Simulation summary

Calculations on hexagonal LaGa3 (space group P6_3/mmc) with DFT (r2SCAN) yield a plasma energy of 3.88 eV, a Fermi-surface rms average of vF of 6.52 ×10⁵ m/s, a ρλ of 22.7 ×10⁻¹⁶ Ω m², a minimum plasma energy ħω_p of 2.89 eV, a ħω_p (max) of 5.34 eV and a ρλ product along the best axis of 12.8 ×10⁻¹⁶ Ω m².

With r2SCAN + SOC, we obtain for hole transport in trigonal ordered Mg0.2Zn0.8O (space group P3m1) a S (900 K, doping 1e+18 cm⁻³) of 754 uV/K, a S (900 K, doping 1e+19 cm⁻³) of 557 uV/K, a S (900 K, doping 1e+20 cm⁻³) of 362 uV/K and a S (900 K, doping 1e+21 cm⁻³) of 188 uV/K.

Calculations on trigonal SrMgAg2Al2 (space group P-3m1) with DFT (r2SCAN) yield an imaginary part of the dielectric constant due to interband transitions at 0.5 eV of 26, an imaginary part of the dielectric constant due to interband transitions at 0.75 eV of 33, an imaginary part of the dielectric constant due to interband transitions at 1 eV of 14, an imaginary part of the dielectric constant due to interband transitions at 1.25 eV of 9.4, an imaginary part of the dielectric constant due to interband transitions at 1.5 eV of 15 and an imaginary part of the dielectric constant due to interband transitions at 2 eV of 17.

With DFT (r2SCAN), we obtain for the Mg_Hf–F_O center in monoclinic hafnium dioxide (space group P2_1/c) a pairing energy (isolated defects minus complex) for F_O[+] + Mg_Hf[2−] → (F_O-Mg_Hf)[−] of 1.00 eV.

Calculations on monoclinic C16H14O2 (space group P2_1) with r2SCAN+rVV10 yield an electron effective mass m* parallel to the reciprocal axis a* of 4.1 m₀, an effective mass of electrons along the crystallographic b axis of 13 m₀ and a me* along c of 24 m₀.

With DFT (PBEsol), we obtain for cubic Ti3Sn (space group Pm-3m) (+0.5% uniaxial strain parallel to [111]) a lowest zone-centre optic mode frequency (negative when imaginary) of 163.5 cm^-1.

Calculations on monoclinic potassium manganese trichloride (space group P2_1/m) with PBEsol+DMFT (remark: not the ground state) yield a max. long-lived d moment (PM state) of 4.858 μ_B and a largest instantaneous d-shell magnetic moment of 4.872 μ_B.

Calculations on rhombohedral Ba7Ti2Ta4O21 (space group R-3m) with DFT (r2SCAN) yield an avg. Bader vol. (Ba) of 21.4 Å3, an avg. Bader vol. (Ti) of 7.3 Å3, an avg. Bader vol. (Ta) of 9.3 Å3 and an avg. Bader vol. (O) of 13.1 Å3.

Calculations on trigonal dititanium nitride (space group P-3m1) (+1.2% shear, axes [11-20] and [1-100]) with DFT (r2SCAN) yield a mean nearest-neighbour distance of 2.079 Å, a minimum distance from N to its nearest neighbors of 2.079 Å and a distance from N to its farthest first-shell neighbor of 2.100 Å.

Calculations on trigonal Mg3In2S6 (space group P3m1) with r2SCAN+rVV10 yield a NN Mg–S separation of 2.40 Å and a NN In–S separation of 2.41 Å.

With DFT (r2SCAN), we obtain for trigonal VRuRh (space group P3m1) an unscreened free-electron (Drude) plasma energy of 3.49 eV, an unscreened plasma energy (minimum over polarisation directions) of 3.03 eV, a lowest plasmon energy of 10.30 eV, a solar absorptance at zero transmittance of 32 %, a daylight transmittance of a 10 nm film of 6 % and a hyperbolic bandwidth of 0.00 eV.

Calculations on the (1 0 0) surface plane of tetragonal TiNbC2 (space group P4/mmm) (terminated by half a layer of NbC over TiC) with DFT (r2SCAN) yield a surface energy per unit area of 2.4 J/m^2.

With DFT (r2SCAN), we obtain for monoclinic In8ZrSi7O28 (space group Cm) an average sound velocity vm of 3.84 km s⁻¹, a maximum sound velocity over all directions of 7.56 km s⁻¹, a speed of the slowest acoustic mode in its slowest direction of 2.87 km s⁻¹, a polycrystalline specific acoustic impedance ρv_L of 34.4 MRayl and a Cahill–Watson–Pohl κL,min at T = 300 K of 1.17 W/m·K.

Calculations on monoclinic MnSb4S7 (space group C2/m) with r2SCAN+rVV10 yield a principal EFG component Vzz at the Mn site of -4.98 ×10²¹ V/m², an EFG asymmetry parameter η at the Mn site of 0.09, a Mn quadrupolar coupling constant CQ (absolute value) of 39.7 MHz and a highest NQR transition frequency for Mn of 11.9 MHz.

With DFT (r2SCAN), we obtain for orthorhombic HfTa2Si (space group Cmcm) a Hf 5d PDOS at EF (states/eV/Hf atom) of 0.47, a Ta 5d PDOS at EF (states/eV/Ta atom) of 0.73 and a Si 3p PDOS at EF (states/eV/Si atom) of 0.075.

Calculations on cubic HgBe3Se4 (space group P-43m) with hybrid DFT (HSE06) yield a lowest zone-centre optic mode frequency (negative when imaginary) of 65.91 cm^-1.

With r2SCAN+rVV10, we obtain for a-Sb0.48Te0.36Ge0.16 (remark: a learned potential made the glass) a material density of 5.795 g/cc, an elastic modulus (E) of 24.945 GPa, an average CN of 2.923, a bond length (mean) of 2.808 Å and an energy of formation from the elements of 0.074 eV per atom.

Calculations on orthorhombic Ca2Ru2Ga (space group Immm) with DFT (r2SCAN) yield a g(EF) of 0.39 per eV per atom.

With r2SCAN+rVV10, we obtain for orthorhombic BiSbSe3 (space group Pnma) a number of 4p electrons per selenium atom in filled states of 4.5 and a DOS-weighted average of E − E_VBM over occupied Se 4p states of -2.31 eV.

Calculations on γ-molybdenum monocarbide (ε_biax = +1.5% in the (0001) plane, all other strains zero) with HISS yield a calculated energy gap of 0.0 eV. Measurements on unstrained MoC (phase not stated) find a band gap of 0 eV (a metal, no gap).

With DFT (r2SCAN), we obtain for tetragonal Mn3Pt12In (space group P4/mmm) an atomic volume of 15 Å³ per atom.

With DFT (r2SCAN), we obtain for PdOsO4 (space group Cmmm) a net magnetic moment μ of 0.0 μ_B/atom.

Calculations on orthorhombic Mg4YSc3Ir2 (space group Amm2) (-0.75% biaxial strain parallel to (010)) with DFT (r2SCAN) (remark: without LO-TO splitting) yield a highest optical phonon frequency at Γ of 265 cm^-1.

Calculations on Mg_Ga in chalcopyrite Ga0.5Al0.5As with r2SCAN with HSE06 band edges yield an acceptor ionization energy (0/−) of 0.05 eV and a (0/−) thermodynamic transition level below the conduction band edge of 2.03 eV.

With hybrid DFT (HSE06), we obtain for rhombohedral KNa2VBr6 (space group R3) a calculated energy gap of 2.7 eV.

With DFT (r2SCAN), we obtain for rhombohedral Sc4IrAu2 (space group R-3m) a real part of the dielectric constant at a wavelength of 633 nm of -4.1 and an ε2 at 633 nm of 12.

Calculations on monoclinic C5H7Br3N2 (space group P2_1/c) with r2SCAN+rVV10 yield a number of 4p electrons per bromine atom in filled states of 5.2 and a DOS-weighted average of E − E_VBM over occupied Br 4p states of -1.88 eV.

Calculations on orthorhombic FePd5Al2 (space group Pbam) with DFT (r2SCAN) yield a g(EF) of 0.36 per eV per atom.

Calculations on rhombohedral CdSnCl6 (space group R-3) with hybrid DFT (HSE06) yield an a of 6.385 Å, a unit-cell edge length c of 17.40 Å, a D_calc of 3.599 g/cc and a mean nearest-neighbour distance of 2.477 Å.

With r2SCAN + SOC, we obtain for hole transport in orthorhombic BaLaCuSeS2 (space group Cmcm) a peak thermoelectric power factor per relaxation time at 300 K of 8.5 ×10¹⁰ W/(m K² s), a peak thermoelectric power factor per relaxation time at 600 K of 20 ×10¹⁰ W/(m K² s) and a peak thermoelectric power factor per relaxation time at 900 K of 27 ×10¹⁰ W/(m K² s).

Calculations on monoclinic In2HfF6 (space group C2/m) with r2SCAN+rVV10 yield a hole effective mass at 5° from the c axis of 0.73 m₀, a hole effective mass at 5° from the a* axis of 1.1 m₀ and a mh* along b of 1.9 m₀.

Calculations on NiGe (space group P4/nmm) with hybrid DFT (HSE06) yield an atomic volume of 13 Å³ per atom. Measurements on NiGe (Pnma) find a volume of 13.40 Å³/atom (diffraction).